DFT results

## LiYS₂ (R3̄m)
r2SCAN+rVV10 results
orientationally averaged effective hole mass (harmonic average): 0.899 m_e

## ZnAs₂O₄ (P4₂/mbc)
r²SCAN results
mass density: 4.64 g/cm^3
energy relative to competing phases: 20 meV atom⁻¹
cohesive energy per atom: 4.04 eV atom⁻¹
experimental value: ZnAs2O4 (leiteite, P21/c): density 4.62 g/cm³ (single crystal)

## Heusler ZrCu2Al (Fm-3m)
MACE-MPA-0 (machine-learned potential) results
isotropic aggregate V_P: 5.640 km/s
polycrystalline transverse sound velocity: 2.964 km/s
elastic Debye temperature θ_D: 398.2 K

## Be₂SiO₄ (I4̄)
GGA-PBE results
mass density: 2.98 g/cm^3
cohesive energy per atom: 6.16 eV atom⁻¹
experimental value: Be2SiO4 (phenacite, R-3): density 2.96 g/cm³ (298 K, X-ray diffraction)

## P₃NSe₃ (R3)
r²SCAN results
r2SCAN high-frequency relative permittivity: 7.82

## Tm2O3 (R-3c)
HSE results
remark: 4f levels left out
computed minimum direct band gap: 6.32 eV
experimental value: Tm2O3 (Ia-3): band gap 5.4 eV

## Cd(CN)₂ (P3̄m1)
r²SCAN results
cell volume per atom: 18.0 Å³/atom

## InBN2 (P-4m2)
SevenNet-0 (machine-learned potential) results
compression modulus: 171 GPa

## CsNaSe (P4/nmm)
HSE results
cell volume per atom: 33.8 Å³/atom
experimental value: volume 33.56 Å³/atom (diffraction)

## alpha-Ga, at 5 GPa
MACE-MPA-0 (machine-learned potential) results
min. optical phonon freq. at Γ (imag. as negative): 75.71 cm^-1

## ordered Sc₀.₅Al₀.₅N (P3m1), -4.5% biaxial strain in the (0001) plane, other dimensions held
GGA-PBEsol results
remark: doubtful
CBM effective mass: 0.75 m_e

## ScAl₂N₃ (P3m1)
GGA-PBEsol results
remark: without LO-TO splitting
highest phonon wavenumber at q = 0 (without LO–TO splitting): 765 cm^-1